Q: What does optB86b-vdW give for hexagonal dichromium nitride?
A: The density of states within about 0.2 eV of the Fermi level is 1.073 states/eV per atom.

Q: What does r2SCAN give for Cr2MnNi9 [P4/mmm]?
A: The electrons per atom (filled shells, Cr 3d) is 5.1, the band centre from the Fermi level (filled shells, Cr 3d) is -2.12 eV, the electrons per atom (filled shells, Mn 3d) is 5.7, the band centre from the Fermi level (filled shells, Mn 3d) is -2.62 eV, the electrons per atom (filled shells, Ni 3d) is 8.8 and the band centre from the Fermi level (filled shells, Ni 3d) is -2.20 eV.

Q: What does r2SCAN+rVV10 with HSE06 band edges give for a tetragonal TiAlN$_2$(001) [rock salt (100)]/orthorhombic SrZrO$_3$(010) Schottky contact (remark: this method failed a lab check: a barrier's change between two metals on one substrate)?
A: The electron barrier is 1.27 eV and the hole barrier is 4.04 eV.

Q: What does HSE06 give for holes trapped by the film itself in AlN glass (remark: this method failed its lab check in oxides; a learned potential made the glass)?
A: The standard deviation over sites of the transition level above valence band (+2/+1) is 0.58 eV, the standard deviation over sites of the transition level above valence band (+1/0) is 0.09 eV and the standard deviation over sites of the transition level above valence band (+2/0) is 0.31 eV.

Q: What does HSE06 give for CsFeHfS3 [P-1]?
A: The calculated band gap is 0.9 eV.

Task: estimate the RPBE result for the (211) tetragonal dinickel boride surface [I4/mcm] (slab: large).
Answer: adsorption energy of H by RPBE -0.43 eV

Task: estimate the HSE06 result for a pair made of a vacant nitrogen site and sulfur substituting for nitrogen in zinc-blende boron nitride (remark: S_N–v_N can rearrange into a lower defect).
Answer: net spin moment (charge +2) 0 μB and net spin moment (charge +1) 1 μB

Q: What does r2SCAN+rVV10 give for In2S3 [P-3m1]?
A: The magnetic moment is 0.0 μB/atom.

Task: estimate the r2SCAN result for orthorhombic RhLa$_3$Si$_2$ [Pnma].
Answer: field gradient Vzz (Rh) 22.3 ×10²¹ V/m² and field gradient's asymmetry (Rh) 0.25

Task: estimate the r2SCAN result for orthorhombic germania [Pnma].
Answer: volume 10 Å³/atom
Experimentally, GeO2 (P42/mnm) has a volume of 9.23 Å³/atom (diffraction).

Task: estimate the r2SCAN result for Nb3Mn4B7 [Cmcm].
Answer: plasma frequency 2.47 eV, rms Fermi velocity 2.50 ×10⁵ m/s, resistivity times mean free path 21.7 ×10⁻¹⁶ Ω m², lowest plasma frequency 1.99 eV, highest plasma frequency 2.74 eV and resistivity times mean free path along best axis 17.7 ×10⁻¹⁶ Ω m²

Task: estimate the r2SCAN+D3(BJ) result for rhombohedral BaS$_2$O$_6$ [R3].
Answer: lowest optical phonon at the zone centre (negative if imaginary) 64.97 cm⁻¹

Task: estimate the r2SCAN result for monoclinic PtNiFe [Cm].
Answer: mean Bader charge (Fe) 0.66 e, mean Bader charge (Ni) 0.14 e and mean Bader charge (Pt) -0.81 e

Q: What does r2SCAN give for a chemically disordered alloy of B$_{0.967}$Ir$_{0.033}$As [F$\bar{4}$3m]?
A: The formation energy is -0.1 eV/atom.

Task: estimate the r2SCAN+rVV10 with HSE06 band edges result for P6/mmm NbB2(0001) on F-43m SiGe(110) (remark: this method failed a lab check: a barrier's change between two metals on one substrate).
Answer: electron barrier 0.73 eV and hole barrier 0.28 eV

Task: estimate the r2SCAN+U+rVV10 result for triclinic V$_2$Te$_2$O$_7$F$_2$ [P$\bar{1}$].
Answer: magnetic moment 0.2 μB/atom

Task: estimate the DSH result for monoclinic arsenic monosulfide [C2/c] (P = 6 GPa).
Answer: calculated band gap 1.7 eV
In experiments on AsS (P21/c) at ambient pressure, the band gap is 2.4 eV (single crystal, photoconductivity threshold).

Task: estimate the r2SCAN+rVV10 result for triclinic C$_{12}$H$_9$Br$_3$N$_2$Zn [P$\bar{1}$].
Answer: electrons per atom (filled shells, C 2p) 2.7, band centre from the valence band top (filled shells, C 2p) -4.99 eV, electrons per atom (filled shells, Br 4p) 5.4 and band centre from the valence band top (filled shells, Br 4p) -1.33 eV

Q: What does r2SCAN give for orthorhombic Al$_3$Au$_8$Cu$_2$ [Cmmm]?
A: The permittivity at 633 nm (ε1) is -20 and the permittivity at 633 nm (ε2) is 10.

Task: estimate the r2SCAN result for tetragonal Ni$_2$ScSi$_3$ [I4/mmm].
Answer: electrons per atom (filled shells, Sc 3d) 1.9, band centre from the Fermi level (filled shells, Sc 3d) -2.24 eV, electrons per atom (filled shells, Ni 3d) 8.9, band centre from the Fermi level (filled shells, Ni 3d) -2.77 eV, electrons per atom (filled shells, Si 3p) 3.0 and band centre from the Fermi level (filled shells, Si 3p) -3.97 eV

Q: What does HSE06 give for monoclinic YNdRb$_2$Se$_4$ [P2/m] (remark: 4f levels left out)?
A: The calculated least direct gap is 2.68 eV.

Task: estimate the r2SCAN result for monoclinic Al$_2$Pd$_4$Sr$_3$ [C2/m].
Answer: states at the Fermi level 0.45 per eV per atom

Task: estimate the r2SCAN result for rhombohedral Ga$_3$Ir$_4$Mg [R$\bar{3}$m].
Answer: resistivity times mean free path along worst axis 21.5 ×10⁻¹⁶ Ω m²

Task: estimate the revTPSS result for monoclinic TlGaSe2 [C2/c].
Answer: volume 28 Å³/atom
In experiments on it, the volume is 28.00 Å³/atom (diffraction).

Q: What does r2SCAN+rVV10 give for monoclinic NaSbP$_2$Se$_6$ [P2$_1$]?
A: The bulk modulus is 17 GPa.

Task: estimate the r2SCAN result for Y3Pd3Al [Cmcm].
Answer: states at the Fermi level 0.53 per eV per atom

Task: estimate the r2SCAN result for BaNbF6 [R-3m, No. 166].
Answer: quadrupole coupling size (Nb) 105 MHz, highest NQR line (Nb) 17.6 MHz, field gradient Vzz (F) 5.50 ×10²¹ V/m² and field gradient's asymmetry (F) 0.49

Q: What does r2SCAN with HSE06 band edges give for a native nitrogen interstitial in cubic ordered Ga$_{0.25}$Al$_{0.75}$N [P$\bar{4}$3m] (in the growth regime where the defect forms most readily) (remark: further charges may be stable)?
A: The formation energy with Fermi level at valence band top (charge -3) is 19.32 eV.

Q: What does HSE06 give for Ag2CrV2Te6 [C2/m]?
A: The calculated band gap is 0.0 eV.

Q: What does HSE06 give for monoclinic potassium hexachlorohafnate [P2$_1$/c]?
A: The calculated band gap is 5.6 eV.

Q: What does r2SCAN+rVV10 give for TaS2 [C2/m]?
A: The plasma frequency is 3.14 eV, the rms Fermi velocity is 4.40 ×10⁵ m/s, the resistivity times mean free path is 23.4 ×10⁻¹⁶ Ω m², the lowest plasma frequency is 1.20 eV, the highest plasma frequency is 4.60 eV and the resistivity times mean free path along best axis is 11.5 ×10⁻¹⁶ Ω m².
As measured, TaS2 (P63/mmc) has a plasma energy of 2.98 eV (single crystal, in the basal plane, in-plane reflectivity).

Task: estimate the r2SCAN result for ZnSiN2 [I-42d] (at 600 K).
Answer: lattice thermal conductivity 22 W/(m K), isotopically pure lattice thermal conductivity 22 W/(m K), lattice thermal conductivity in 100 nm grains 8.7 W/(m K), lattice thermal diffusivity 6.2 mm²/s, isochoric heat capacity 3.51 MJ/(m³ K) and heat capacity weighted anharmonic linewidth percent of frequency 1.5